Calculated properties

We ran r2SCAN+rVV10 on a film of YbSi2(11-21) (P6/mmm) on CsCl(110) (Pm-3m) and found that its shortest interatomic distance across the interface is 2.71 Å and its interface dipole Δ is 1.11 eV.

When tetragonal ordered IrIn0.5Al0.5 (P4/mmm) is calculated with DFT-r2SCAN, the electronic density of states at the Fermi level N(E_F) is 0.32 per eV per atom.

In the lab, BaSnO3 (Pm-3m) shows a band gap of 3.0 eV. When perovskite BaSnO3 is calculated with DD-r2SCANH with spin-orbit coupling, the calculated energy gap is 3.56 eV.

When rhombohedral InAl4As4Sb (R3m) is calculated with DFT-PBEsol, the wavenumber of the lowest-lying optical phonon at the Brillouin zone centre (negative if imaginary) is 35.21 cm^-1.

When tetragonal MnCuCo4Sn2 (P4/mmm) (2 + 2 superlattice) is calculated with HSE03 (remark: doubtful: it relaxed to a cell whose proportions differ from the given one's by over 8%), the density of states within about 0.4 eV of the Fermi energy is 0.343 states/eV per atom, the spin polarisation near the Fermi level is -29.13 % and the maximum atom-resolved spin moment is 4.048 μB.

When monoclinic Tl2TeI8 (C2/m) is calculated with r2SCAN+rVV10, the EFG V_zz (Tl) is -16.6 ×10²¹ V/m², the EFG asymmetry parameter η at the Tl site is 0.16, the EFG V_zz (Te) is 1.15 ×10²¹ V/m² and the EFG asymmetry parameter η at the Te site is 0.42.

When the point defect V_S in orthorhombic BiSbS3 (Pnma) (site 4c at 0.32 0.25 0.21) is calculated with r2SCAN+rVV10 with HSE06 band edges (remark: further charges may be stable), the emission bandwidth at 300 K for electron capture by a center of charge +1 is 0.41 eV.

As measured, Ba3AlS4Cl (Pnma) has a volume of 27.31 Å³/atom (296 K, diffraction). When orthorhombic Ba3AlS4Cl (Pnma) is calculated with r2SCAN+rVV10, the atomic volume is 27.4 Å³ per atom.